Computed values

formula; symmetry; case; functional; remark; result; measured
Cd3Se4; P-421m; -; r2SCAN+D4; -; "shear modulus 16 GPa; Young's modulus 42 GPa"; -
Ruddlesden–Popper Sr3Ti2O7; I4/mmm; +0.75% [100]/[001] shear strain; GW (G₀W₀@r2SCAN); -; computed smallest direct gap 4.000 eV; -
ThMn3Ga2; P6/mmm; -; r2SCAN meta-GGA; -; "largest atomic moment 3.60 μB; magnetisation 0.00 T; size of the spin polarisation at Fermi level 0.00 %; lead of parallel spins over the best other order -51 meV per magnetic atom"; -
Hf3TiN5; C2/m; -; r2SCAN meta-GGA; -; computed band gap 0.00 eV; -
V2RuSi; Ama2; -; r2SCAN meta-GGA; -; "mean Bader basin volume (V) 9.9 Å³; mean Bader basin volume (Ru) 16.6 Å³; mean Bader basin volume (Si) 14.4 Å³"; -
Sr2Ca2Ag15; R-3m; -; r2SCAN meta-GGA; -; states at the Fermi level 0.38 per eV per atom; -
Cr3B7O13Br; F-43c; -; r2SCAN meta-GGA; -; volume 9.3 Å³ per atom; volume 9.30 Å³/atom (diffraction)
CuAsO4; C2/m; Cu vacancy, in equilibrium with the phases into which the crystal would decompose; r2SCAN+rVV10 with HSE06 band edges; -; "formation energy with Fermi level at valence band top (charge +3) 0.94 eV; formation energy with Fermi level at valence band top (charge +2) 1.34 eV; formation energy with Fermi level at valence band top (charge 0) 2.99 eV; formation energy with Fermi level at valence band top (charge -1) 4.96 eV"; -
RaInSb; Pnma; -; r2SCAN+rVV10; -; band centre from the Fermi level (filled shells, Sb 5p) -1.99 eV; -
La3InSb; Fmmm; -; r2SCAN+rVV10; -; states at Fermi level with spin-orbit coupling 0.56 per eV per atom; -
P63/mmc Pt2B(0001) on F-43m GaP(111)B; -; -; r2SCAN+rVV10 with HSE06 band edges; this method failed a lab check: a barrier's change between two metals on one substrate; "electron barrier 1.48 eV; hole barrier 0.73 eV"; -
SrGa2Ge2O8; P21/c; Co on Ga's site, site 4e at 0.43 0.08 0.73, in the growth that favours it most; r2SCAN with HSE06 band edges; further charges may be stable; "formation energy with Fermi level at valence band top (charge +2) -0.60 eV; formation energy with Fermi level at valence band top (charge +1) -0.89 eV; formation energy with Fermi level at valence band top (charge 0) 0.74 eV; formation energy with Fermi level at valence band top (charge -1) 4.23 eV"; -
Sc2Zr3Sb3; P63/mcm; -; r2SCAN meta-GGA; -; "mean Bader basin volume (Sc) 12.1 Å³; mean Bader basin volume (Zr) 19.6 Å³; mean Bader basin volume (Sb) 31.8 Å³"; -
AlGa; R-3m; -0.5% biaxial strain in the (0001) plane; DFT (PBEsol); doubtful: the k-mesh, or the interpolation on it, may be too coarse; lowest optical phonon at the zone centre (negative if imaginary) 91.76 cm⁻¹; -
Fe2Zn; P-3m1; -; r2SCAN meta-GGA; -; "permittivity at 633 nm (ε1) -1.5; permittivity at 633 nm (ε2) 17"; -
L11 PdPt; R-3m; -; r2SCAN meta-GGA; -; "shear modulus 59.4 GPa; Young's modulus 164 GPa; Poisson ratio 0.38; density 16.6 g/cm³; hydrostatic bulk modulus 230 GPa; universal anisotropy index 0.92"; -
VNi5Cu2; I4/mmm; -; r2SCAN meta-GGA; -; "ratio of the second-greatest to the greatest of the three principal plasma energies 0.79; share of sunlight that a flat surface absorbs 31 %; transmittance of daylight through a film 200 nm thick 0.00 %; plasmonic quality −ε1/ε2 at 555 nm 0.49; reflectance at 555 nm 69 %; contrast of the reflectance between polarisations at 555 nm 0 points"; -
Cu2MgSiSe4; I-42m; -; r2SCAN with spin–orbit coupling; -; "undoped Seebeck coefficient (a, 900 K) -458 μV/K; undoped Seebeck coefficient (c, 900 K) -519 μV/K"; -
Pt(001) on Ta2O5(111) (B-type pentoxide structure); -; -; r2SCAN+rVV10; this method failed a lab check: a work of adhesion's change between two substrates; "work of separation 1.10 J/m²; work of adhesion (at most twice the metal's surface energy) 1.10 J/m²; contact angle 124 degrees"; -
Cs2PbNb6Cl18; R-3; -; r2SCAN+rVV10 shifted to the HSE06 gap; -; "refractive index at 589 nm (across c) 1.99; refractive index at 589 nm (along c) 2.08"; -
RuAsTe; P21/c; substitutional oxygen impurity at the tellurium site, under the most favorable growth conditions for the defect; r2SCAN with HSE06 band edges; further charges may be stable; "formation energy with Fermi level at valence band top (charge +2) 1.94 eV; formation energy with Fermi level at valence band top (charge +1) 2.14 eV; formation energy with Fermi level at valence band top (charge 0) 2.31 eV; formation energy with Fermi level at valence band top (charge -1) 3.66 eV"; -
CsCaInO3; Cmcm; -; r2SCAN meta-GGA; -; formation energy -2.19 eV per atom; -
cubic Li2AgSb(110)/cubic InP(110); -; -; r2SCAN+rVV10 with HSE06 band edges; -; "valence offset (film less substrate) 1.39 eV; conduction offset (film less substrate) 0.674 eV"; -
Ga2Al2Sn; P4/mbm; -; r2SCAN meta-GGA; -; "nearest neighbours (Ga–Al) 2.75 Å; nearest neighbours (Sn–Sn) 3.03 Å"; -